Calculated properties

formula & space group & method & result & observed \\
\hline
Na$_2$Al$_2$SeS$_3$ & #42 & r2SCAN meta-GGA & static dielectric constant ε$_0$ 12.5 & - \\
ThNCl & #129 & HSE06 hybrid DFT & calculated VBM–CBM gap 3.58 eV & band gap = 3.79 eV (UV-vis diffuse reflectance) \\